Simulation summary

We ran r2SCAN+U+rVV10 on TlCrCl₃ (space group Pnma, No. 62) and found that its distance to the next valence band of its spin is 0.00 eV.

When ZrAuZn (space group P-6m2, No. 187) is calculated with r2SCAN, the shear modulus is 52.9 GPa, the Young's modulus is 140 GPa, the Poisson ratio is 0.32, the density is 11.1 g/cm³, the hydrostatic bulk modulus is 128 GPa and the universal anisotropy index is 0.73.

When YRuRh₂B (space group P4/mmm, No. 123) is calculated with r2SCAN, the volume is 14.6 Å³ per atom.

We ran r2SCAN with spin–orbit coupling on palladium selenite (space group P2₁/m, No. 11) (remark: The undoped crystal's own electrons and holes change the coefficient by 10 μV/K or more up to 10¹⁸ per cm³ at 900 K, and the second set's often at heavier doping and lower temperature too. Those values hang on the gap, and on giving electrons and holes the same relaxation time. r2SCAN usually makes a gap too narrow. HSE06 gives these bands a gap of 2.80 eV) and found that its undoped carriers of each sign (900 K) is 1.6e+17 per cm³.

We ran HSE06 with spin–orbit coupling on electrons in Sr2PdZrO6 (space group P21/c) and found that its highest power factor over relaxation time (300 K) is 37 ×10¹⁰ W/(m K² s), its highest power factor over relaxation time (600 K) is 68 ×10¹⁰ W/(m K² s) and its highest power factor over relaxation time (900 K) is 92 ×10¹⁰ W/(m K² s).

When HfTa5C5 (space group C2/m) is calculated with r2SCAN, the computed band gap is 0.00 eV.

We ran PBEsol on NaLiTa₂S₄ (space group P-3m1, No. 164) and found that its volume is 16.4 Å³ per atom.

When RaHBr (space group P4/nmm, No. 129) is calculated with r2SCAN+rVV10, the nearest neighbours (Ra–H) is 2.76 Å and the nearest neighbours (Ra–Br) is 3.45 Å.

When Y₅S₆ (space group C2/m, No. 12) is calculated with r2SCAN, the interband ε2 (0.5 eV) is 1.2, the interband ε2 (0.75 eV) is 11, the interband ε2 (1 eV) is 12, the interband ε2 (1.25 eV) is 5.2, the interband ε2 (1.5 eV) is 2.6 and the interband ε2 (2 eV) is 1.1.

When CaMg₈Zn₄ (space group I4/mmm, No. 139) is calculated with r2SCAN, the mean Bader basin volume (Ca) is 16.3 Å³, the mean Bader basin volume (Mg) is 10.5 Å³ and the mean Bader basin volume (Zn) is 39.0 Å³.

When free carriers (electrons) in AgCoS₂ (space group R-3m, No. 166) is calculated with r2SCAN with spin–orbit coupling (remark: The undoped crystal's own electrons and holes change the coefficient by 10 μV/K or more up to 10¹⁸ per cm³ at 600 K and up to 10¹⁹ at 900 K, and the second set's often at heavier doping and lower temperature too. Those values hang on the gap, and on giving electrons and holes the same relaxation time. r2SCAN usually makes a gap too narrow. HSE06 gives these bands a gap of 1.23 eV), the highest power factor over relaxation time (300 K) is 18 ×10¹⁰ W/(m K² s), the highest power factor over relaxation time (600 K) is 64 ×10¹⁰ W/(m K² s) and the highest power factor over relaxation time (900 K) is 120 ×10¹⁰ W/(m K² s).

When Ba3Pd4P4 (space group C2/m) is calculated with r2SCAN, the volume is 21.8 Å³ per atom.

When N on O's site in TiGeO4 (space group P21/c) (site 4e at 0.35 0.7 0.66) is calculated with r2SCAN with HSE06 band edges, the emission width at 300 K (hole capture at charge -1) is 0.65 eV.

When C (space group Fd-3m) (-2.4% uniaxial strain along [111]) is calculated with MS0, the energy relative to the unstrained cell is 13.83 meV/atom and the uniaxial stress, positive in tension is -32.79 GPa.

When p-type carriers in Ga₂TiO₅ (space group P2₁, No. 4) is calculated with HSE06 with spin–orbit coupling, the Seebeck coefficient at 300 K (doping 1e+18 per cm³) is 591 μV/K, the Seebeck coefficient at 300 K (doping 1e+19 per cm³) is 393 μV/K, the Seebeck coefficient at 300 K (doping 1e+20 per cm³) is 204 μV/K and the Seebeck coefficient at 300 K (doping 1e+21 per cm³) is 80 μV/K.

We ran r2SCAN on Ca₃MnGa₃Ge₂ (space group P-62m, No. 189) and found that its quadrupole coupling size (Mn) is 29.3 MHz, its highest NQR line (Mn) is 8.64 MHz, its field gradient Vzz (Ga) is -7.82 ×10²¹ V/m², its field gradient's asymmetry (Ga) is 0.32, its quadrupole coupling size (Ga) is 32.3 MHz and its highest NQR line (Ga) is 16.4 MHz.

When SbPS4 (space group P21/m) is calculated with r2SCAN with spin–orbit coupling, the r2SCAN gap with the coupling is 1.46 eV.

We ran r2SCAN on Sr₂Pt₄Ge₃As (space group P-4m2, No. 115) and found that its electrons per atom (filled shells, As 4s) is 1.7, its band centre from the Fermi level (filled shells, As 4s) is -11.64 eV, its electrons per atom (filled shells, As 4p) is 3.7 and its band centre from the Fermi level (filled shells, As 4p) is -4.16 eV.

When MgAu₂SiSe₄ (space group Pmn2₁, No. 31) is calculated with PBEsol, the elastic Debye temperature is 159.8 K.

We ran r2SCAN+U on Rb3MnO3 (space group P21/c) and found that its largest atomic moment is 3.12 μB, its magnetisation is 0.00 T and its lead of parallel spins over the best other order is -32 meV per magnetic atom.

When La₈AgAuAl₂ (space group I4/mmm, No. 139) is calculated with r2SCAN, the lattice constant a is 5.513 Å, the lattice constant c is 23.73 Å, the density is 6.771 g/cm³, the mean distance to the nearest neighbour is 3.250 Å, the shortest distance from Ag to its first shell of neighbours is 3.270 Å and the longest distance from Ag to its first shell of neighbours is 3.270 Å.

When Sc₄IrAg₃ (space group P4/mmm, No. 123) is calculated with r2SCAN, the states at the Fermi level is 0.72 per eV per atom.

In the lab, CuInSe2 (I-42d) shows a band gap of 1.01 eV (chalcopyrite, quoted experimental gap-composition relation). We ran PBE0 on alpha-copper indium diselenide and found that its computed band gap is 1.44 eV.

We ran r2SCAN on the (010) surface of MgZnIn2N2S2 (space group Pca21) and found that its surface energy is 0.53 J/m².